Simulation summary

According to r2SCAN+rVV10, P-3m1 CaMg2Bi2 (0001) with a P6_3/mmc MoTe2 (0001) overlayer has a W_sep of 0.38 J m-2 and a minimum interfacial distance of 3.07 angstrom.

According to r2SCAN+rVV10, K3Sc3SnSe8 in R-3m, #166 has a NN Sc–Se separation of 2.72 angstrom, a NN Sn–Se separation of 2.73 angstrom and a NN K–Se separation of 3.25 angstrom.

According to r2SCAN meta-GGA, Rb2Hf6C3O6 in P2_1/c, #14 has an average volume per atom of 15.0 Å³/atom.

According to r2SCAN meta-GGA, CoAl2 in P4/mmm, #123 has a Co 3d PDOS per atom integrated over occupied states of 8.1, a Co 3d-band center vs. EF (occupied states) of -2.16 eV, an Al 3p PDOS per atom integrated over occupied states of 2.2 and an Al 3p-band center vs. EF (occupied states) of -4.02 eV.

At the r2SCAN meta-GGA level, WCrB2 in I4_1md, #109 (remark: metallic, and in good metals electrons carry most of the heat) shows a B/G of 1.35, a longitudinal wave velocity of 7.08 km s⁻¹, a vt of 4.33 km s⁻¹, a mean sound velocity vm of 4.78 km s⁻¹, a ΘD of 673 K and a κL,min of 2.0 W m-1 K-1.

According to r2SCAN meta-GGA, Cs2RbAg2F7 in I4/mmm, #139 has a size of the Rb NMR quadrupolar coupling CQ of 0.350 MHz, a highest Rb NQR frequency of 0.175 MHz, an EFG Vzz (Ag) of 2.41 ×10²¹ V/m² and an asymmetry parameter η of the Ag EFG tensor of 0.00.

At the r2SCAN meta-GGA level, Pb2Nb2O7 in Cmc2_1, #36 shows a computed min. direct gap of 3.154 eV.

According to DD-RSH-CAM, a carbon-on-oxygen substitution (C_O) in ZnO in P6_3mc, #186 (Wyckoff position 2b at (1/3, 2/3, 0.96)) has an ε(+4/+3) − Ev of 1.66 eV, an Ec − ε(+4/+3) of 2.12 eV, an ε(0/-1) − Ev of 3.31 eV and an Ec − ε(0/-1) of 0.47 eV.

According to r2SCAN meta-GGA, MgZn3(CO3)4 in R-3, #148 has an elastic stiffness C15 of 2.3 GPa.

At the HSE06 hybrid DFT level, Ti2C in P-3m1, #164 shows a density of states N(E) averaged over approximately EF ± 0.4 eV of 0.514 states/eV per atom.

At the rev-vdW-DF2 level, NaZr3Te6 in P-31m, #162 shows a net magnetization of 0.00 Bohr magnetons per atom.

At the r2SCAN with HSE06 band edges level, a holmium-on-zirconium substitution (Ho_Zr) in Hf3ZrO8 in I-42m, #121 (growth conditions giving the lowest defect formation energy) shows a defect formation energy at the valence band maximum (q = -1) of 2.54 eV.

According to r2SCAN meta-GGA, HfNi6Ga in P4/mmm has a total ms (with SOC) of 0.57 μB per formula unit.

According to r2SCAN+U, MgFeTeO6 in P312, #149 has a maximum spin moment within an atomic sphere of 3.36 μ_B.

At the HSE06+D3 level, Sr3Co2O5Br2 in Cmce, #64 shows a site magnetic moment (max.) of 2.88 μ_B, a μ_0M_s of 0.00 T and an energy of the lowest non-ferromagnetic order relative to the ferromagnetic state of -262 meV per magnetic atom.

At the MACE-MPA-0 (machine-learned potential) level, TaRu in Cmcm, #63 shows an average volume per atom of 16.3 Å³/atom. When TaRu (P4/mmm) is measured, the volume is 15.79 Å³/atom (diffraction).